Calculations on KNpCl<sub>6</sub> (potassium neptunium chloride) (P-31c, trigonal) with r2SCAN+rVV10 yield an energy above hull of 21 meV/atom, a cohesive energy of 3.71 eV/atom, a density of 3.30 g/cm³ and a formation energy with spin-orbit coupling of -1.980 eV/atom. Calculations on BaOTeZn (P6<sub>3</sub>mc, hexagonal) with evGW0 from r2SCAN yield a least direct gap by evGW0 of 3.59 eV. Calculations on Bi<sub>3</sub>CLa<sub>6</sub> (P2<sub>1</sub>/c, monoclinic) with r2SCAN+rVV10 yield a states at Fermi level with spin-orbit coupling of 0.58 per eV per atom. With r2SCAN meta-GGA, we obtain for TaCr<sub>2</sub>B<sub>6</sub> (tantalum chromium boride) (P6/mmm, hexagonal) a plasma frequency of 3.77 eV, a rms Fermi velocity of 4.52 ×10⁵ m/s, a resistivity times mean free path of 16.1 ×10⁻¹⁶ Ω m², a lowest plasma frequency of 3.04 eV, a highest plasma frequency of 4.90 eV and a resistivity times mean free path along best axis of 9.33 ×10⁻¹⁶ Ω m². Calculations on Ti<sub>3</sub>WN<sub>4</sub> (titanium tungsten nitride) (I-43m, cubic) with r2SCAN meta-GGA yield a density of 8.23 g/cm³, a cohesive energy of 6.63 eV/atom and a states at Fermi level of 0.07 per eV per atom. Calculations on Ca<sub>2</sub>ZnSn intermetallic (Amm2, orthorhombic) with r2SCAN meta-GGA yield a states at the Fermi level of 0.49 per eV per atom. Calculations on rutile O<sub>2</sub>Sn (+0.75% (100) biaxial strain) with WC yield a calculated smallest direct gap of 0.990 eV. As measured, unstrained O2Sn (rutile, P42/mnm) has a band gap of 3.8 eV (powder, UV-vis-NIR diffuse reflectance). With r2SCAN+rVV10, we obtain for ZnRh<sub>2</sub>Te<sub>4</sub> (zinc rhodium telluride) (Fd-3m, cubic) (T = 600 K) a frequency below which heat is carried (50%) of 36 cm-1 and a frequency below which heat is carried (90%) of 93 cm-1. With r2SCAN meta-GGA, we obtain for BaCu2O3 (Cmmm) a formation energy of -1.49 eV per atom. Calculations on Ca<sub>3</sub>Al<sub>2</sub>Ge<sub>4</sub> (calcium aluminum germanide) (C2/m, monoclinic) with r2SCAN meta-GGA yield an elastic constant (C46) of 8.2 GPa. With Boltzmann equation in the hybrid HSE06, we obtain for MgGa<sub>2</sub>SnN<sub>4</sub> (magnesium gallium tin nitride) (I-42m, tetragonal) a share of the lattice thermal conductivity that is tunnelling between modes at 300 K by the Boltzmann equation in HSE06 of 0.21 %, a ratio of the best direction's lattice thermal conductivity to the worst's at 300 K by the Boltzmann equation in HSE06 of 1.04, a lattice thermal conductivity in its worst direction at 300 K by the Boltzmann equation in HSE06 of 69.64 W/(m K), a mean width of the phonons, as a share of their frequency, at 300 K by the Boltzmann equation in HSE06 of 0.40 %, a mean lattice thermal conductivity at 300 K by the Boltzmann equation in HSE06 of 70.65 W/(m K) and a mean lattice thermal conductivity in HSE06 at 300 K in grains of 20 nm of 8.45 W/(m K). With r2SCAN meta-GGA, we obtain for Ca<sub>6</sub>HfS<sub>8</sub> (calcium hafnium sulfide) (Fm-3m, cubic) a shear modulus of 38 GPa and a Young's modulus of 92 GPa. Calculations on NiCu intermetallic (Pmma, orthorhombic) with r2SCAN meta-GGA yield a mean Bader basin volume (Ni) of 11.0 Å³ and a mean Bader basin volume (Cu) of 10.8 Å³. With HSE06 hybrid DFT, we obtain for ordered ZnTe<sub>0.8</sub>Se<sub>0.2</sub> (I-4, tetragonal) a calculated least direct gap of 2.27 eV. Calculations on defect chalcopyrite Al<sub>2</sub>CdSe<sub>4</sub> (I-4, tetragonal) with GW (G0W0 from r2SCAN) yield a calculated least direct gap of 3.71 eV, a quasiparticle weight at valence top of 0.78, a quasiparticle weight at conduction bottom of 0.81, a calculated band gap with spin-orbit coupling of 3.58 eV and a calculated least direct gap with spin-orbit coupling of 3.58 eV. Measurements on Al2CdSe4 (I-4) find a band gap of 3.08 eV (13 K, optical energy gap). Calculations on Ag<sub>3</sub>F<sub>4</sub>LiPb<sub>4</sub>Te<sub>4</sub> (I-42m, tetragonal) with HSE06 hybrid DFT yield a calculated band gap of 1.55 eV. With r2SCAN meta-GGA, we obtain for substitutional As on the Se site (AsSe) (next to 4 Cd) in Cd<sub>3</sub>Se<sub>3</sub>Te<sub>2</sub>Zn<sub>2</sub> (P1, triclinic) (on 1 of 9 sublattice sites) a lattice constant a of 4.297 Å, a lattice constant b of 6.105 Å, a lattice constant c of 11.49 Å, a mean distance from the doped site to its 4 nearest neighbours of 2.571 Å and a change in volume per atom of -0.232 %. Calculations on Hf5AuZn4 (P4/mmm) with r2SCAN meta-GGA yield a volume of 18.0 Å³ per atom. With GGA-PBEsol, we obtain for Rb<sub>3</sub>YCl<sub>6</sub> (rubidium yttrium chloride) (R-3, rhombohedral) (remark: without LO-TO splitting) a highest zone-center phonon frequency of 262 cm⁻¹. With r2SCAN with spin–orbit coupling, we obtain for Cl<sub>2</sub>H<sub>4</sub>MgS<sub>2</sub> (C2/m, monoclinic) a r2SCAN gap with the coupling of 4.25 eV. Calculations on Ag<sub>3</sub>Se<sub>2</sub>TaTe<sub>2</sub> (Cmm2, orthorhombic) with r2SCAN+rVV10 yield a vibrational free energy (50 K) of 21 meV/atom, a vibrational free energy (100 K) of 13 meV/atom, a vibrational free energy (200 K) of -16 meV/atom, a vibrational free energy (298 K) of -56 meV/atom, a vibrational free energy (600 K) of -223 meV/atom and a vibrational free energy (1000 K) of -504 meV/atom. With r2SCAN meta-GGA, we obtain for AlAs<sub>2</sub>Ga<sub>5</sub>Sb<sub>4</sub> (P3m1, trigonal) a lowest optical phonon at the zone centre (negative if imaginary) of 31.71 cm⁻¹. With r2SCAN+rVV10, we obtain for CsInUTe<sub>3</sub> (cesium indium uranium telluride) (P2<sub>1</sub>/m, monoclinic) a net magnetic moment of 0.42 μB per atom. Calculations on LaBS3 (P21/m) with GGA-PBEsol yield a mean electron effective mass of 0.74 electron masses. Calculations on Mg2MnHgTe4 (P3m1) (on the lattice of Mg2CdHgTe4) with WC yield a largest spin moment on one atom of 4.702 μB. With r2SCAN+rVV10, we obtain for PbS<sub>4</sub>SiSr (P2<sub>1</sub>/m, monoclinic) a nearest neighbours (Si–S) of 2.10 Å, a nearest neighbours (Sr–S) of 2.93 Å and a nearest neighbours (Pb–S) of 2.94 Å. With r2SCAN meta-GGA, we obtain for Mg3ZrRh2 (Amm2) a unscreened plasma energy of free electrons of 1.94 eV, a least unscreened plasma energy over polarisations of 1.79 eV, a lowest plasmon of 12.92 eV, a sunlight absorbed by an opaque piece of 43 %, a daylight through a 10 nm film of 24 % and a width of hyperbolic range of 0.00 eV. Calculations on free carriers (electrons) in AgMgGaF<sub>6</sub> (silver magnesium gallium fluoride) (P-31c, trigonal) with HSE06 with spin–orbit coupling yield a highest power factor over relaxation time (300 K) of 3.0 ×10¹⁰ W/(m K² s) and a highest power factor over relaxation time (900 K) of 17 ×10¹⁰ W/(m K² s). Calculations on La<sub>2</sub>RhIr<sub>3</sub> intermetallic (R-3m, rhombohedral) with r2SCAN meta-GGA yield a volume of 18.9 Å³ per atom. With r2SCAN meta-GGA, we obtain for AgInSn intermetallic (Cm, monoclinic) a states at Fermi level with spin-orbit coupling of 0.29 per eV per atom. Calculations on TiAl<sub>3</sub>C<sub>3</sub> (titanium aluminum carbide) (P6<sub>3</sub>/mmc, hexagonal) with r2SCAN meta-GGA yield an absorption of a small sphere in water (400 to 700 nm) of 12 μm²/μm³ and an absorption of a small sphere in water (700 to 1350 nm) of 11 μm²/μm³. Calculations on Gd2Ru2O7 (Fd-3m) with r2SCAN meta-GGA (remark: without LO-TO splitting) yield a highest zone-center phonon frequency of 677 cm⁻¹.